When Zn2(O2)F4 [C2/m, no. 12] is calculated with r²SCAN+rVV10, the highest phonon frequency ω_max is 1611 cm⁻¹, the mean phonon frequency is 280 cm⁻¹, the Debye temperature from the mean lattice vibrational frequency is 538 K, the width of the widest forbidden frequency range between phonon bands is 1155 cm⁻¹, the vibrational energy at 0 K is 52.1 meV/atom and the constant-volume specific heat capacity at 298 K is 0.711 J g⁻¹ K⁻¹. When YFeGa5 [P4/mmm, no. 123] is calculated with r²SCAN, the bulk modulus B is 84 GPa. We ran r²SCAN+U+rVV10 on MoCl4 [P-31m, no. 162] and found that its computed VBM–CBM gap is 1.03 eV. We ran r²SCAN on LaHf2NbO8 [I-4, no. 82] and found that its computed VBM–CBM gap is 3.94 eV. We ran r²SCAN on SmBi2O4Cl [P4/mmm, no. 123] (at T = 300 K) and found that its lattice thermal conductivity is 6.3 W/(m K), its isotopically pure lattice thermal conductivity is 6.3 W/(m K), its phonon thermal conductivity κ_ph in grains of size 100 nm is 4.7 W/(m K), its lattice thermal diffusivity is 3.0 mm²/s, its C_V/V is 2.07 MJ/(m³ K) and its C_v-weighted anharmonic phonon linewidth as % of frequency is 2.9. When conduction electrons in CuSi2P3 [Cc, no. 9] is calculated with r²SCAN with spin–orbit coupling (remark: The undoped crystal's own electrons and holes change the coefficient by 10 μV/K or more up to 10¹⁸ per cm³ at 600 K and up to 10¹⁹ at 900 K, and the second set's often at heavier doping and lower temperature too. Those values hang on the gap, and on giving electrons and holes the same relaxation time. r2SCAN usually makes a gap too narrow. HSE06 gives these bands a gap of 0.98 eV), the highest power factor normalised by the relaxation time at 300 K is 14 ×10¹⁰ W/(m K² s), the highest power factor normalised by the relaxation time at 600 K is 38 ×10¹⁰ W/(m K² s) and the highest power factor normalised by the relaxation time at 900 K is 65 ×10¹⁰ W/(m K² s). We ran HSE06 on AgBiMo2O8 [I-4m2, no. 119] and found that its high-frequency dielectric constant ε_∞ is 4.21, its refractive index (RI) is 2.05, its Δn is 0.181, its optical reflectivity at photon energies below E_g is 0.119 and its electronic polarizability α_e is 22.8 Å³ per formula unit. We ran GGA-PBEsol on BaYb2NiO5 [Immm, no. 71] (+0.75% [001] uniaxial strain) (remark: 4f moments left out) and found that its D(E) averaged from about 0.2 eV below to about 0.2 eV above E_F is 0.311 states/eV per atom, its spin polarization P close to the Fermi level is -68.41 % and its largest local spin magnetic moment μ_spin is 0.879 μB. When Rb2PoBr6 [I4/m, no. 87] is calculated with r²SCAN+rVV10, the volume per atom is 35.0 Å³ per atom. We ran r²SCAN on NaHf2(AsO4)3 [R-3c, no. 167] and found that its electron DOS effective mass is 0.55 m0, its effective conduction band density of states (300 K) is 1e+19 per cm³, its energy separation to the next conduction band is 0.16 eV, its hole mass is 2.4 m0, its hole density-of-states effective mass is 2.8 m0 and its effective density of states at the valence band edge at 300 K is 1.2e+20 per cm³. When AgZn2AlTe4 [I-42m, no. 121] is calculated with PET-OMat-S (machine-learned potential), the lowest ω_opt(Γ) (< 0 if imaginary) is 38.49 cm⁻¹. In the lab, LaNi2P2 (I4/mmm) shows a volume of 15.47 Å³/atom (diffraction). When LaNi2P2 [I4/mmm, no. 139] is calculated with r²SCAN, the volume per atom is 16.0 Å³ per atom.